Simulation summary

Within r2SCAN, L10 FeNi in #123 is found to have a volume at 300 K of 11.31 Å³/atom, a density at 300 K of 8.41 g/cm³, a static bulk modulus of 194 GPa, a bulk modulus at 0 K of 189 GPa, a bulk modulus at 300 K of 183 GPa and a heat capacity at constant pressure at 300 K of 47.8 J/(mol K). In experiments on it, the volume is 11.49 Å³/atom (diffraction). In experiments on FeNi (tetrataenite, P4/mmm), the density is 8.28 g/cm³.
CaGe2O5 in P-1 was studied in r2SCAN, where its vibrational entropy (50 K) equals 5.6 J/(mol K), its vibrational entropy (100 K) equals 26.4 J/(mol K), its vibrational entropy (200 K) equals 83.2 J/(mol K), its vibrational entropy (298 K) equals 134.4 J/(mol K), its vibrational entropy (600 K) equals 250.4 J/(mol K) and its vibrational entropy (1000 K) equals 346.4 J/(mol K).
GdPd2Si2 in Fmmm was studied in PBEsol+DMFT, where its electronic heat capacity coefficient γ equals 4.880 mJ/(mol K²).
Within r2SCAN, Pd₇SnGe₂ in #139 is found to have an energy above hull of 30 meV/atom, a cohesive energy of 4.46 eV/atom, a states at Fermi level of 0.30 per eV per atom, an unenhanced Sommerfeld coefficient of 7.0 mJ/(mol K²), a density of 10.34 g/cm³ and a formation energy with spin-orbit coupling of -0.487 eV/atom.